crystal, space group, system, method, remark, result, expt.
Cu3TaTe2Se2, Cmm2, neutral vacancy on the copper sublattice (VCu), r²SCAN+rVV10, -, change in net magnetic moment per vacancy 0.00 μB, -
TmScO2Se, P2_1/m, -, r²SCAN, 4f levels left out, energy above the convex hull 0.0 meV/atom; mass density 6.50 g cm⁻³, -
ZrZnAl2, P4/mmm, -, r²SCAN, -, "electron–phonon coupling constant times mean square phonon energy (r2SCAN, including any spin–orbit correction) 141 meV²; logarithmic average phonon frequency ω_log in r2SCAN, including any spin-orbit correction 24.8 meV", -
Y4AlN3, P6_3/mmc, "(0001) face, terminated by Y over N", r²SCAN, -, electron work function 4.29 eV, -
C16H14BrNO4, P21, -, r²SCAN+rVV10 shifted to the HSE06 gap, -, index of refraction for 589 nm light polarized perpendicular to the bc-plane 1.72; index of refraction for c-polarized light (589 nm) 1.77; refractive index for 589 nm light polarised parallel to the b-axis 1.78, -
PdSi, Pm-3m, -, LAK, -, average volume per atom 14.5 A^3/atom, PdSi (Pnma): volume 14.65 Å³/atom (diffraction)
Fe2CoSnC, Cmmm, -, r²SCAN, -, magnitude of the spin contribution to the iron magnetic moment in the presence of SOC 2.30 μB, -
LaOsSi3, I4mm, -, r²SCAN, -, n(La 5d) per atom summed over filled states 2.3; normalized first moment of the occupied La 5d projected density of states about E_F -3.07 eV; n(La 4f) per atom summed over filled states 0.2; normalized first moment of the occupied La 4f projected density of states about E_F -1.88 eV; n(Os 5d) per atom summed over filled states 7.3; normalized first moment of the occupied Os 5d projected density of states about E_F -2.83 eV, -
C19H16N2O2, P-1, -, r²SCAN+SOC, -, spin splitting of the valence band 0.00 meV; α (VB spin splitting) 0.00 eV Å; conduction band spin-splitting energy 0.00 meV; coefficient α of the linear-in-k spin splitting in the conduction band 0.00 eV Å, -
MgPt3Si, Cm, -, r²SCAN, -, calculated bandgap energy 0.00 eV, -
CoMn2Te4, Fd-3m, -, r²SCAN, -, ⟨q_Bader⟩(Co) 0.45 e; ⟨q_Bader⟩(Mn) 0.94 e; ⟨q_Bader⟩(Te) -0.58 e, -
CoTeI, Pmmn, -, r²SCAN+rVV10, -, length of lattice vector a 3.771 Å; b lattice parameter 5.051 Å; c-axis lattice parameter 8.286 Å, -
ordered Cd0.5Zn0.5Te, P3m1, -, r²SCAN+rVV10, -, mean onsite force constant of the cadmium atoms 87 N/m; mean onsite force constant of the zinc atoms 73 N/m; mean onsite force constant of the tellurium atoms 113 N/m, -
Ca2YSnO, P4/mmm, -, r²SCAN, -, "optical dielectric constant (real part, 633 nm) 5.8; imaginary part of the dielectric constant at a wavelength of 633 nm 5.5", -
B2 CoSi, -, -, PBEsol, -, length of lattice vector a 2.760 Å, -
Zr2TiCu, P4/mmm, +1% biaxial strain in the (100) plane, r²SCAN, -, average volume per atom 18.9 A^3/atom, -
CO2, Cc, -, PBEsol, -, formation energy -0.95 eV atom⁻¹, -
InI2F, Immm, -, r²SCAN+rVV10 shifted to the HSE06 gap, -, long-wavelength refractive index 2.12; electronic contribution to the dielectric constant 4.48; n at 589 nm 2.23; optical anisotropy Δn in the long-wavelength limit 0.408; optical anisotropy Δn (589 nm) 0.481; photon energy at which the direct absorption coefficient reaches 1 μm⁻¹ 2.93 eV, -
amorphous Si86La14 oxynitride with 19% N, -, -, a learned potential, -, ρ 3.063 g cm⁻³; total atomic number density 71.659 atoms/nm³; average cation coordination number 4.386, -
SrCaGa4O8, Imm2, -, r²SCAN, -, electron mass parallel to the b-axis 0.34 m0; conduction-band effective mass along c 0.36 m0; effective mass of electrons along the crystallographic a axis 0.43 m0, -
PbCrF5, C2/c, -, HSE06, -, calculated minimum vertical gap between the valence and conduction bands 4.95 eV; calculated band gap with SOC 4.86 eV, -
AuBiSb, P213, -, r²SCAN+rVV10, -, bismuth electric field gradient (V_zz) -5.11 ×10²¹ V/m²; quadrupole asymmetry parameter for bismuth 0.00; absolute value of eQV_zz/h at the bismuth nucleus 52.1 MHz; highest ν_NQR(Bi) 8.69 MHz; antimony electric field gradient (V_zz) -3.98 ×10²¹ V/m²; quadrupole asymmetry parameter for antimony 0.00, -
AgP2VS6, P2/c, -, r²SCAN+D3(BJ), -, length of lattice vector a 6.685 Å; b lattice parameter 10.67 Å; c-axis lattice parameter 5.847 Å; mass density 3.419 g cm⁻³; average nearest-neighbour interatomic distance 2.117 Å; β (conventional cell) 105.7 deg, "a = 6.755, b = 10.684, c = 5.921 Å (diffraction, on the paper's own axes)"
Ta2Co3Ni3, Pmmm, -, r²SCAN, -, n(Ta 5d) per atom summed over filled states 4.1; normalized first moment of the occupied Ta 5d projected density of states about E_F -3.66 eV; n(Co 3d) per atom summed over filled states 7.9; normalized first moment of the occupied Co 3d projected density of states about E_F -2.07 eV; n(Ni 3d) per atom summed over filled states 8.8; normalized first moment of the occupied Ni 3d projected density of states about E_F -2.51 eV, -